GGA-PBEsol predicts that intermetallic LuZn2In (space group Fm-3m) has a lowest optical-branch frequency at the BZ center (negative for an imaginary mode) of 113.8 cm^-1, an electron-phonon coupling constant λ of 0.249 and an electron mean free path λ (300 K) of 13.90 nm. r2SCAN with HSE06 band edges predicts that Hg on S's site in HgBeS2 (space group I-42d) has an unpaired-spin count for q = +2 of 0.00, an unpaired-spin count for q = +1 of 1 and an unpaired-spin count for q = -1 of 1. r²SCAN gives La8O8Te3Se (space group P4/mmm) a static dielectric constant ε_0 of 23.5. r2SCAN+U gives the lithium chromium chloride Li2CrCl4 (space group C2/c) an antiferromagnetic transition temperature of 6.1 K, a mean-field ordering temperature of 19 K, a Weiss temperature of -15 K, a magnon energy bandwidth of 3.1 meV, a speed of the fastest magnons of 1.4 km s⁻¹ and a minimum spin-wave velocity of 0.22 km s⁻¹. r2SCAN+rVV10 with HSE06 band edges predicts that a P-3m1 TiTe2(0001) contact on R-3 ZnPdF6(0001) (remark: this method failed a lab check: a barrier's change between two metals on one substrate) has an electron barrier height of 0.435 eV and a hole barrier height of 3.47 eV. r²SCAN predicts that the neodymium iron gallium sulfide Nd3FeGaS7 (space group P63) (absolute temperature 300 K) has a lattice thermal conductivity of 0.85 W/mK, an isotope-pure lattice thermal conductivity (LTC) of 0.86 W/mK, a phonon thermal conductivity for a grain size of 100 nm of 0.72 W/mK, a lattice component of thermal diffusivity of 0.49 mm²/s, a volumetric heat capacity at constant volume of 1.73 MJ/(m³ K) and a heat-capacity-weighted anharmonic linewidth (% of frequency) of 6.0. GGA-PBEsol gives ZnBeGe2As4 (space group I-4) an elastic stiffness c13 of 49.75 GPa, an elastic stiffness c33 of 117.0 GPa, an elastic stiffness c44 of 58.29 GPa, a VRH Poisson's ratio of 0.235, a polycrystalline longitudinal sound velocity of 5.088 km s⁻¹ and a S-wave velocity of the polycrystalline material of 2.994 km s⁻¹. r2SCAN+rVV10 predicts that the cesium barium neptunium selenide Cs3Ba2NpSe6 (space group C2/m) has a net magnetic moment μ of 0.00 μB per atom. r²SCAN gives RuAuZn (space group P4/nmm) a 4d-projected electron count per Ru site in the occupied bands of 7.4, a barycentre of the filled part of the Ru 4d band referenced to the Fermi energy of -2.85 eV, a 5d-projected electron count per Au site in the occupied bands of 9.8, a barycentre of the filled part of the Au 5d band referenced to the Fermi energy of -4.72 eV, a 3d-projected electron count per Zn site in the occupied bands of 10 and a barycentre of the filled part of the Zn 3d band referenced to the Fermi energy of -7.42 eV. r²SCAN gives Sc2Ti2Sb2N (space group I4/mmm) a Weiss temperature of -164 K. LDA (VWN)+SOC gives GeSi3 (space group Pmmn) a theoretical VBM–CBM gap of 0.42 eV. r2SCAN+U shifted to the HSE06 gap predicts that NbMoO4 (space group Cmmm) has a static refractive index n(0) of 2.57, a high-frequency dielectric constant ε_∞ of 6.61, a refractive index n (λ = 589 nm) of 2.99, a birefringence in the long-wavelength limit of 0.453, a 589 nm birefringence of 0.820 and a threshold energy for direct absorption of 1 per micrometer of 1.85 eV. r2SCAN shifted to the HSE06 gap predicts that RbK2TbP2O8 (space group P-3m1) (remark: 4f levels left out) has a threshold energy for direct absorption of 1 per micrometer of 7.05 eV, a theoretical excess of the optical onset over the energy gap of 0.36 eV, a threshold energy for direct absorption of 10 per micrometer of 7.61 eV, an α at 589 nm (direct transitions only) of 0.00 per μm and a maximum theoretical PV efficiency for a 0.5-micrometer-thick absorber (direct absorption only) of 0.0 %. r²SCAN predicts that Pb7Cl2F12 (space group P-6) has a density ρ of 8.03 g cm⁻³. Experiment gives it a density of 8.19 g/cm³ (single crystal, measured density). r²SCAN predicts that LiCa4B3N6 (space group Im-3m) has a static dielectric constant ε_0 of 13.5. r²SCAN gives the calcium silver hafnium fluoride Ca3AgHf3F20 (space group P63/m) an average Bader charge of Ag of 1.33 e, an average Bader charge of Ca of 1.71 e, an average Bader charge of Hf of 2.94 e and an average Bader charge of F of -0.76 e. G0W0 from r2SCAN gives Y3C2S (space group P63/mmc) (start: r²SCAN) a G0W0 electron lifetime at 2 eV of 5.2 fs, an electron inelastic mean free path λ at 2 eV in the G0W0 approximation of 3.2 nm, a quasihole lifetime at 2 eV from one-shot GW of 0.8 fs, an inelastic mean free path (IMFP) of 2 eV holes from G₀W₀ of 0.1 nm and an electron inelastic mean free path λ at 5 eV in the G0W0 approximation of 1.1 nm. r²SCAN predicts that the strontium gold germanide Sr2Au7Ge (space group P-4m2) has an average Bader charge of Sr of 1.49 e, an average Bader charge of Au of -0.46 e and an average Bader charge of Ge of 0.26 e. PET-MAD-S 1.6 (machine-learned potential) predicts that Sc2O2Se (space group P-3m1) (remark: without LO-TO splitting) has a highest-frequency Γ mode without LO–TO splitting of 515 cm^-1. r²SCAN predicts that the niobium cobalt boride NbCo2B2 (space group I4/mmm) has a worst-axis resistivity scaling figure of merit ρ_0 × λ of 10.8 ×10⁻¹⁶ Ω m². PET-OMAD-S (machine-learned potential) predicts that the molybdenum gallium carbide Mo2GaC (space group R3m) has an atomic volume of 12.9 Å³/atom. PET-MAD-S 1.6 (machine-learned potential) gives Gd2S3-type yttrium oxide (space group Pnma) an atomic volume of 12.8 Å³/atom. Experiment gives Y2O3 (Ia-3) a volume of 14.87 Å³/atom (diffraction). r2SCAN and r2SCAN+rVV10 gives N2TeSe2 (space group C2/m) a high-frequency dielectric constant ε_∞ of 10.8, an ionic dielectric constant of 61.1, an index of refraction of 3.29, a double refraction of 2.051, an electronic zero-frequency reflectivity R(0) of 0.285 and an optical polarizability of 23.6 Å³ per formula unit. HSE06 gives xenotime holmium phosphate (remark: 4f moments left out) a net magnetic moment μ of 0.00 μB per atom. HSE06 + spin-orbit coupling predicts that conduction-band electrons in Rh2O3(II)-type alumina has a maximum power factor divided by relaxation time at room temperature of 2.5 ×10¹⁰ W/(m K² s), a maximum power factor divided by relaxation time at 600 K of 7.1 ×10¹⁰ W/(m K² s) and a maximum power factor divided by relaxation time at 900 K of 13 ×10¹⁰ W/(m K² s). r²SCAN gives Rh10As4P (space group R-3m) a heat of formation of -0.58 eV atom⁻¹. r²SCAN predicts that the strontium zinc arsenide SrZn2As2 (space group P-3m1) has a slope of E_g(T) at room temperature of -0.20 meV/K, a ΔE_g(ZPR) of -52 meV, a band gap renormalization at room temperature of -95 meV, a band gap shift ΔE_g at room temperature relative to 0 K of -43 meV and an average ion-clamped dielectric constant of 10.80. r2SCAN+rVV10 gives C4H8CdF4MoN2O4 (space group P3221) a V_zz at the Cd nucleus of 7.93 ×10²¹ V/m², an asymmetry parameter η of the Cd EFG tensor of 0.62, a V_zz at the Mo nucleus of -9.65 ×10²¹ V/m², an asymmetry parameter η of the Mo EFG tensor of 0.98, an unsigned quadrupole coupling constant (QCC) of Mo of 5.13 MHz and a frequency of the uppermost Mo NQR line of 1.36 MHz. r²SCAN gives β′-AgZn (space group Pm-3m) a heat of formation of -0.03 eV atom⁻¹. When it is measured, the formation enthalpy is -13 kJ/mol. r²SCAN predicts that the potassium calcium palladium oxide K3Ca2PdO6 (space group C2/m) has a net magnetic moment μ of 0.08 μB per atom. r2SCAN+rVV10 predicts that TiTeF8 (space group Pca21) has an atomic volume of 14.6 Å³/atom. r²SCAN predicts that RbHgBiBrCl5 (space group P1) has an average distance from Cl to its 2 nearest neighbors of 2.741 Å.